r2SCAN+rVV10 shifted to the HSE06 gap run on AuAsSe4 (space group P-1) finished: refractive index n (λ → ∞) = 2.99, optical dielectric constant = 8.93, real part of the complex refractive index at 589 nm = 4.00, long-wavelength birefringence = 0.705, optical anisotropy Δn (589 nm) = 1.744, optical absorption edge at 1 μm⁻¹ (direct transitions only) = 1.78 eV
r2SCAN + spin-orbit coupling run on alpha-PbO2 (space group Pbcn) (remark: The undoped crystal's own electrons and holes change the coefficient by 10 μV/K or more up to 10²¹ per cm³ at 300 K, up to 10²¹ at 600 K and up to 10²¹ at 900 K, and the second set's often at heavier doping and lower temperature too. Those values, of which some even have their sign reversed, hang on the overlap, and on giving electrons and holes the same relaxation time. r2SCAN can close a real gap) finished: intrinsic Seebeck coefficient at 300 K = -53 μV/K, intrinsic Seebeck coefficient at 600 K = -59 μV/K, intrinsic Seebeck coefficient at 900 K = -64 μV/K
DFT-r2SCAN run on BaNi3 (space group R-3m), +1% uniaxial strain along [0001] finished: lowest Γ-point phonon frequency excluding acoustic modes (imaginary reported as negative) = 44.97 1/cm
DFT-r2SCAN run on tetragonal TaPt2Zn (space group P4/mmm, No. 123) finished: ρλ product along the least favorable axis = 11.9 ×10⁻¹⁶ Ω m²
r2SCAN0 run on hexagonal ZnO (space group P6_3mc, No. 186) finished: calculated VBM–CBM gap = 3.48 eV; vs lab value: ZnO (phase not stated): band gap = 3.44 eV (2 K)
r2SCAN + spin-orbit coupling run on high-temperature LaBO3, conduction electrons finished: peak thermoelectric power factor per relaxation time at 300 K = 8.4 ×10¹⁰ W/(m K² s), peak thermoelectric power factor per relaxation time at 600 K = 15 ×10¹⁰ W/(m K² s), peak thermoelectric power factor per relaxation time at 900 K = 16 ×10¹⁰ W/(m K² s)
DFT-HSE06 run on tetragonal BaZnPF (space group P4/nmm, No. 129) finished: calculated VBM–CBM gap = 1.22 eV
DFT-r2SCAN run on orthorhombic Ca6Pd5Au (space group Immm, No. 71) finished: CIELAB lightness L* = 85, CIELAB a* = 1, CIELAB yellow-blue coordinate b* = 13, chroma (C*_ab) = 13
DFT-HSE06 run on orthorhombic Ag3HfBr8 (space group C222, No. 21) finished: maximum magnitude of the atomic-sphere moment μ(Br) = 0.15 μB, maximum magnitude of the atomic-sphere moment μ(Ag) = 0.11 μB
DFT-r2SCAN run on cubic VFe4Pd (space group F-43m, No. 216) finished: zz component of the V electric-field-gradient tensor in its principal axis system = 0.00 ×10²¹ V/m², zz component of the Fe electric-field-gradient tensor in its principal axis system = -7.44 ×10²¹ V/m², Fe-site field-gradient asymmetry parameter = 0.00, zz component of the Pd electric-field-gradient tensor in its principal axis system = 0.00 ×10²¹ V/m²
r2SCAN+rVV10 run on trigonal Sr2TeAt2 (space group P-3m1, No. 164) finished: calculated minimum direct band gap = 3.47 eV, bandgap calculated with spin–orbit coupling (SOC) = 2.21 eV, calculated minimum direct band gap with spin-orbit coupling = 2.83 eV
DFT-r2SCAN run on hexagonal SrLaSi4N7 (space group P6_3mc, No. 186) finished: valence-band separation E_v1 − E_v2 = 0.21 eV
DFT-r2SCAN run on orthorhombic ordered In0.75Al0.25As (space group Amm2, No. 38) finished: lowest Γ-point phonon frequency excluding acoustic modes (imaginary reported as negative) = 45.43 1/cm, average lattice thermal conductivity at 300 K = 16.55 W/(m·K), mean κ_lat of the monoisotopic crystal at T = 300 K = 16.57 W/(m·K)
r2SCAN+rVV10 run on monoclinic SrSb2 (space group P2_1/m, No. 11) finished: Im ε_inter at ħω = 0.5 eV = 10, Im ε_inter at ħω = 0.75 eV = 8.7, Im ε_inter at ħω = 1 eV = 13, Im ε_inter at ħω = 1.25 eV = 21, Im ε_inter at ħω = 1.5 eV = 20, Im ε_inter at ħω = 2 eV = 17
MN15 run on monoclinic K2TeBr4I2 (space group C2/m, No. 12) finished: calculated VBM–CBM gap = 3.97 eV
r2SCAN+U run on monoclinic MnF3 (space group C2/c, No. 15) finished: elastic tensor component C11 = 55.8 GPa, elastic tensor component C12 = -8.2 GPa, elastic tensor component C13 = 36.1 GPa, elastic tensor component C22 = 46.0 GPa, elastic tensor component C23 = 17.6 GPa, elastic tensor component C33 = 95.9 GPa
DFT-r2SCAN run on Zr2MoIn (space group Fm-3m) finished: net magnetic moment μ = 0.00 Bohr magnetons per atom
DFT-r2SCAN run on La2Zr2O7 (space group Fd-3m) finished: modulus of rigidity (G) = 89 GPa, E-modulus = 228 GPa; vs lab value: shear modulus = 94.2 GPa (pyrochlore, ceramic, 298 K, fully dense value, ultrasonic pulse-echo), Young's modulus = 204.6 GPa (polycrystal, 98.75% dense, ultrasonic reflection)
r2SCAN+rVV10 run on W3Mo3Ni2 (space group P4mm), neutral Ni vacancy (next to 8 Mo and 4 W), 32-atom cell, from the pure elements finished: ΔE_f = 3.08 eV
DFT-r2SCAN run on Zn2SnO4 (space group P4122), at 300 K finished: κ_ph = 9.6 W/(m·K), isotopically pure lattice thermal conductivity = 9.7 W/(m·K), lattice contribution to the thermal conductivity with 100 nm grains = 4.2 W/(m·K), lattice contribution to the thermal diffusivity = 3.4 mm²/s, constant-volume heat capacity = 2.81 MJ/(m³ K), heat-capacity-weighted phonon–phonon linewidth in per cent of frequency = 2.2
DFT-r2SCAN run on monoclinic Fe3Al2B2 (space group P2/m, No. 10) finished: bulk modulus B_0 = 176 GPa
DFT-r2SCAN run on rhombohedral LaCdPSe (space group R-3m, No. 166), constrained to the LaCdPS lattice finished: bulk modulus B_0 = 73 GPa
SCAN run on orthorhombic TiRu4Ge3 (space group Pmmm, No. 47) (remark: doubtful: it includes the strain energy of another functional's geometry) finished: ΔH_f = -0.53 eV atom⁻¹
DFT-r2SCAN run on Y2PdAuAl4 (space group Amm2) finished: elastic tensor component C11 = 156 GPa, elastic tensor component C12 = 93.0 GPa, elastic tensor component C13 = 40.9 GPa, elastic tensor component C22 = 192 GPa, elastic tensor component C23 = 66.4 GPa, elastic tensor component C33 = 182 GPa
DFT-r2SCAN run on cubic Mn3GeC (space group Pm-3m, No. 221) finished: net magnetic moment μ = 0.00 Bohr magnetons per atom
HISS run on K3RbLi2Bi2 (space group Pm) finished: bulk modulus B_0 = 14 GPa
r2SCAN+D4 run on orthorhombic TaMoTe4 (space group Pmn2_1, No. 31) finished: volume = 26.2 Å^3/atom
DFT-r2SCAN run on Ba2Mg5Ag4 (space group Fmmm) (remark: metallic, and in good metals electrons carry most of the heat) finished: bulk-to-shear modulus ratio = 3.27, longitudinal speed of sound = 3.28 km s⁻¹, transverse sound velocity = 1.53 km s⁻¹, average sound velocity = 1.72 km s⁻¹, Debye temperature θ_D = 171 K, theoretical minimum κ_L = 0.39 W/(m·K)
vdW-DF2 run on tetragonal Ti3WZn2 (space group P4/mmm, No. 123), Hg substitutional on Zn, site fraction 1/8 (remark: doubtful: it includes the strain energy of another functional's geometry) finished: energy of substitution = 0.15 eV
DFT-PBEsol run on monoclinic ordered AuAlTe0.25Se1.75 (space group Pm, No. 6) finished: CBM effective mass = 0.39 m_0
DFT-r2SCAN run on tetragonal BaMgAl3 (space group I-4m2, No. 119) finished: ⟨q_Bader⟩(Ba) = 1.14 e, ⟨q_Bader⟩(Mg) = 1.38 e, ⟨q_Bader⟩(Al) = -0.84 e
DFT-r2SCAN run on orthorhombic Ba2Sc2O5 (space group Pbam, No. 55), for T = 300 K finished: a-axis lattice thermal conductivity of a single 100 nm grain = 3.4 W/(m·K), intragranular κ_lat along the b axis (grain size 100 nm) = 2.7 W/(m·K), c-axis lattice thermal conductivity of a single 100 nm grain = 2.9 W/(m·K)